First-principles data

In the lab, KCl (Fm-3m) shows a band gap of 8.5 eV (NaCl type). We ran HSE06@PBE on rock-salt KCl (Fm-3m) and found that its calculated lowest direct bandgap is 6.548 eV.

When AlSb (F-43m) is measured, the smallest direct gap is 2.22 eV (300 K, optical). When cubic aluminium antimonide is calculated with PBE+D3, the calculated lowest direct bandgap is 1.443 eV.

We ran revPBE on ordered Mg0.25Cd0.75Se (Amm2) (uniaxial ε_[100] = +3%, ε_⊥ = 0) and found that its calculated lowest direct bandgap is 0.851 eV.

We ran GW (G0W0 from PBEsol) on AgScO2 (P6_3/mmc) and found that its calculated lowest direct bandgap is 4.004 eV.

In the lab, Ga1.5Al0.5O3 (alloy, monoclinic beta, C2/m) shows a band gap of 5.15 eV (film, XPS energy loss onset). We ran HSE06@PBE on ordered Ga1.5Al0.5O3 (Cm) (+0.75% [001] uniaxial strain) and found that its calculated lowest direct bandgap is 4.279 eV.

In experiments on In0.5Ga0.5N (alloy, wurtzite, P63mc), the band gap is 1.75 eV (film, 295 K, optical absorption). We ran HSE06@PBE on InGaN2 (P-4m2) (+2.4% uniaxial strain along [001]) and found that its calculated lowest direct bandgap is 1.289 eV.

Experimentally, ZnO (F-43m) has a band gap of 3.27 eV (zinc blende). We ran PBE0 on zinc(II) oxide (F-43m) and found that its calculated lowest direct bandgap is 3.084 eV.

Measurements on Cu2BaS2 (α, Pnma) find a band gap of 2.3 eV. We ran PBE0 on β-Cu2BaS2 and found that its calculated lowest direct bandgap is 2.012 eV.

When half-Heusler titanium cobalt antimonide ((001) plane strained biaxially by +2.4%, remaining dimensions unchanged) is calculated with PBEsol, the calculated lowest direct bandgap is 1.649 eV.

When ordered Sc0.5In0.5N (R-3m) (biaxially strained by +2% in the (0001) plane) is calculated with r2SCAN, the calculated lowest direct bandgap is 1.925 eV.

When HfSiC2 (R3m) (biaxially strained by +2.4% in the (0001) plane) is calculated with GW (G0W0 from PBE), the calculated lowest direct bandgap is 1.856 eV.

Experiment gives unstrained LiF (Fm-3m) a band gap of 13.6 eV (direct, at zone centre). We ran GW (G0W0 from LDA) on rocksalt lithium fluoride (biaxially strained by -2% in the (111) plane) and found that its calculated lowest direct bandgap is 14.35 eV.

In the lab, unstrained LaCl3 (P63/m) shows an optical gap of 6.53 eV (10 K, luminescence excitation spectrum). We ran HSE06 on hexagonal lanthanum(III) chloride (P6_3/m) ((0001) plane strained biaxially by -4.5%, remaining dimensions unchanged) and found that its calculated lowest direct bandgap is 5.722 eV.

We ran vdW-DF2 on MgCd4ZnS6 (P3m1) (+2.4% biaxial strain in the (10-10) plane, other dimensions held) and found that its calculated lowest direct bandgap is 1.220 eV.

We ran HSE06@PBE on Zn3Cd4BeTe8 (Pm) and found that its calculated lowest direct bandgap is 1.973 eV.

We ran GW (G0W0 from PBE) on ScAlN2 (P-4m2) (-2.4% biaxial strain in the (001) plane, other dimensions held) (remark: doubtful: the pseudopotential, basis or grid may have caused an error) and found that its calculated lowest direct bandgap is 4.307 eV.

When AlBNP (P3m1) (P = 2 GPa) is calculated with r2SCAN, the calculated lowest direct bandgap is 1.630 eV.

When AlBN2 (R3m) is calculated with GW (G0W0 from PBEsol), the calculated lowest direct bandgap is 5.343 eV.

When TiSiC2 (P3m1) is calculated with AM05, the calculated lowest direct bandgap is 1.187 eV.

We ran optB88-vdW on ordered Ga0.5Al0.5N (P4/mmm) (uniaxial ε_[001] = -3%, ε_⊥ = 0) and found that its calculated lowest direct bandgap is 1.936 eV.

When B2PSb (P-4m2) (P = 2 GPa) is calculated with LDA, the calculated lowest direct bandgap is 0.731 eV.

As measured, C (Fd-3m) has a smallest direct gap of 7.3 eV (diamond, Γ25'v to Γ15c). When carbon (Fd-3m) is calculated with GW (G0W0 from PBE), the calculated lowest direct bandgap is 7.371 eV.

In the lab, unstrained CdSe (zincblende, F-43m) shows a band gap of 1.7 eV (300 K). When zincblende cadmium(II) selenide (F-43m) ((001) plane strained biaxially by +1.6%, remaining dimensions unchanged) is calculated with vdW-DF-cx, the calculated lowest direct bandgap is 0.375 eV.

When In2AlP2As (P3m1) is calculated with HSE06@PBE, the calculated lowest direct bandgap is 1.769 eV.

When InSc2N3 (I4/mmm) (+2.4% [001] uniaxial strain) is calculated with PBE, the calculated lowest direct bandgap is 0.543 eV.

We ran PBE on TiSi3C4 (P3m1) and found that its calculated lowest direct bandgap is 1.376 eV.

When unstrained SrSe (NaCl type, Fm-3m) is measured, the smallest direct gap is 4.47 eV (single crystal, 2 K, direct gap at X point). When strontium monoselenide (Fm-3m) (lattice fixed to that of SrS) is calculated with PBE, the calculated lowest direct bandgap is 2.527 eV.

We ran GW (G0W0 from PBE) on MgHfO3 (Pm-3m) and found that its calculated lowest direct bandgap is 2.190 eV.

In experiments on LiCl (Fm-3m), the band gap is 9.4 eV (NaCl structure). When rocksalt lithium chloride (Fm-3m) is calculated with PBE0, the calculated lowest direct bandgap is 8.666 eV.

Experimentally, unstrained SiC (cubic, F-43m) has a smallest direct gap of 6.0 eV (300 K). We ran HSE06@PBE on 19H-carborundum (biaxially strained by -1.2% in the (0001) plane) and found that its calculated lowest direct bandgap is 4.154 eV.

When bulk GaP (zincblende, F-43m) is measured, the smallest direct gap is 2.8 eV (Γ15v to Γ1c). When 3C-gallium(III) phosphide(110) surface (t_film = 13.5 Å) is calculated with PBEsol, the calculated lowest direct bandgap is 1.618 eV.

When HgF2 (Fm-3m) is calculated with HSEsol, the calculated lowest direct bandgap is 2.737 eV.